r²SCAN+SOC gives Ti7Sn [I4/mmm] a calculated band gap of 0.0 eV.
HSE06 gives calcium antimonide [Pnma] a calculated band gap of 1.2 eV.
r2SCAN predicts that AuZn5 [P21/m] has a calculated band gap of 0.0 eV.
HSE06 predicts that NaSc2UO6 (sodium scandium uranium oxide) [R3, No. 146] has a calculated band gap of 3.8 eV.
HSE06 gives RbNi2F6 [Fd-3m] a calculated band gap of 0.0 eV.
r²SCAN0 gives KInMoWO$_{8}$ [P3m1] a calculated band gap of 6.8 eV.
HSE12s predicts that the (010) surface of Zr2TiC2 [C2/m] (9.3 Å film) has a calculated band gap of 0.0 eV.
HSE06 predicts that Rb$_{2}$OsO$_{2}$F$_{4}$ [I4/mmm] has a calculated band gap of 3.1 eV.
HSE06 predicts that Mn$_{2}$PtGe [P4/mmm] (-3.6% uniaxial strain along [100]) has a calculated band gap of 0.0 eV.
r2SCAN gives Y$_{5}$Zn$_{2}$Bi [I4/mcm] a calculated band gap of 0.0 eV.
PBEsol gives Y4GaSi3 [Cm] (remark: doubtful: it relaxed to a cell whose proportions differ from the given one's by over 8%) a calculated band gap of 0.0 eV.
HSE06 gives Cs3VBr6 [R-3c] a calculated band gap of 2.9 eV.
HSE06 gives MoRu6 [C2/m] a calculated band gap of 0.0 eV.
HSE06 predicts that Y$_{2}$BeO$_{4}$ [Pnma] has a calculated band gap of 5.8 eV.
HSE06 gives ZrGeTe$_{4}$ [Cmc2$_{1}$] a calculated band gap of 0.8 eV. Measurements on it find an optical gap of 0.5 eV (roughly, an indirect gap, at room temperature, from a Tauc plot, on bulk flakes).
HSE06 predicts that Ag2Ge3Br8 [C2/m] has a calculated band gap of 2.8 eV.
HSE06 predicts that Cu$_{2}$RhTe$_{4}$ [Imma] has a calculated band gap of 0.0 eV.
r2SCAN gives Sr3RhSn3 [C2/m] a calculated band gap of 0.0 eV.
HSE06 gives BaPd$_{2}$Bi$_{2}$ [P4/nmm] a calculated band gap of 0.0 eV.
HSE06 predicts that Cs$_{2}$MnW$_{3}$O$_{12}$ [R$\bar{3}$m] has a calculated band gap of 2.8 eV.
HSE06 gives Ti$_{2}$Ag [I4/mmm] (-2% uniaxial strain along [100]) a calculated band gap of 0.0 eV.
HSE06 gives LiCrW$_{2}$O$_{8}$ [C2/c] a calculated band gap of 3.8 eV.
HSE06 predicts that NaCa$_{2}$MnCl$_{8}$ [P2/m] has a calculated band gap of 2.1 eV.
evGW@r²SCAN predicts that ordered In$_{0.4}$Ga$_{0.2}$Al$_{0.4}$Sb [Imm2] has a calculated band gap of 1.2 eV.
r²SCAN+rVV10 predicts that CuPd$_{2}$F$_{6}$ [P2$_{1}$/c] has a calculated band gap of 1.3 eV.
HSE06 gives KLaO$_{2}$ [R$\bar{3}$m] a calculated band gap of 5.2 eV.
G0W0@HSE06 gives tetragonal barium molybdate (on the r2SCAN structure) a calculated band gap of 7.0 eV. When it is measured, the optical gap is 4.5 eV (scheelite, powder, ball-milled 5 h at 500 rpm, crystallite size 24 nm, UV-Vis absorption).
PBEsol gives Zr$_{6}$CO$_{5}$ [P4/mmm] a calculated band gap of 0.0 eV.
HSE06 predicts that potassium orthovanadate [I$\bar{4}$2m] (+1% biaxial strain in the (001) plane) has a calculated band gap of 5.2 eV.
HSE06 predicts that Cu$_{3}$ZnScTe$_{4}$ [P$\bar{4}$3m] has a calculated band gap of 2.0 eV.
r2SCAN gives CuZr$_{2}$N$_{3}$ [P$\bar{6}$m2] a calculated band gap of 1.6 eV.
HSE06 predicts that CsCaMnCl$_{6}$ [C2] has a calculated band gap of 2.1 eV.